First-principles data

Within r²SCAN, TaZn₃Ga₃ intermetallic (space group R3̄m) is found to have a principal component of the electric field gradient at the tantalum site of -3.34 ×10²¹ V/m², an asymmetry parameter η of the Ta EFG tensor of 0.00, a magnitude of CQ(Ta) of 256 MHz, a highest zero-field quadrupole resonance frequency of the Ta nuclei of 54.8 MHz, a principal component of the electric field gradient at the zinc site of -8.42 ×10²¹ V/m² and an asymmetry parameter η of the Zn EFG tensor of 0.51. Within r2SCAN+rVV10, AgIn₃P₂Se₂ (space group P4̄m2) (at 300 K) is found to have a κ_lat (a axis) of 2.1 W/(m K), a κL along b of 2.1 W/(m K) and a κL along c of 0.63 W/(m K). Within PET-MAD-S 1.6 (machine-learned potential), Mo2CSi (space group Pmm2) is found to have a volume per atom of 12.8 Å³/atom. Within r2SCAN+rVV10 with HSE06 band edges, a Ba₃In₂O₆(001) (I4/mmm)/BaZrO₃(100) (Pm3̄m) stack is found to have a ΔEv (Ba₃In₂O₆ relative to BaZrO₃) of 0.521 eV and a ΔEc (Ba₃In₂O₆ relative to BaZrO₃) of -2.04 eV. Within r²SCAN, LaRuGe₂ (lanthanum ruthenium germanide) (space group Pnma) is found to have an interband imaginary permittivity ε″ at 3 eV of 12 and an interband imaginary permittivity ε″ at 5 eV of 9.5. Within r²SCAN, Ca2Au2Ga (space group Immm) is found to have a reflectance at 450 nm of 65 %, a reflectance at 550 nm of 73 %, a reflectance at 633 nm of 72 % and a reflectance at 650 nm of 72 %. Within LAK, ordered Ge₀.₇₅Si₀.₂₅ (space group P4̄m2) (at 8 GPa) (remark: doubtful) is found to have an effective mass of electrons of 0.26 m₀. Within r²SCAN, Vac_O[0] in SiP₂O₇ (space group P6₃/m) (site 2c at 1/3 2/3 0.25, O-rich) is found to have an unrelaxed defect formation energy of 5.73 eV and a change in total magnetic moment of 0.0 Bohr magnetons. Experimentally, Cs3Bi2Br9 (P-3m1) has a = 7.967, c = 9.842 Å (layered vacancy-ordered perovskite, 300 K, powder XRD). trigonal Cs₃Bi₂Br₉ was studied in PBE+D3, where its lattice constant a equals 7.972 Å and its length of lattice vector c equals 9.884 Å. Within r²SCAN, a B2 LuCd(110) slab (terminated by LuCd over LuCd) is found to have a surface energy σ of 1.17 J/m². RbKUF₆ (rubidium potassium uranium fluoride) (space group P3̄1c) was studied in HSE, where its theoretical VBM–CBM gap equals 3.64 eV. PbAs₂O₄ (space group P2₁/c) (at 300 K) was studied in r²SCAN, where its phonon frequency at 50% of cumulative κ_lat (grain size 100 nm) equals 29 1/cm and its phonon frequency at 90% of cumulative κ_lat (grain size 100 nm) equals 380 1/cm.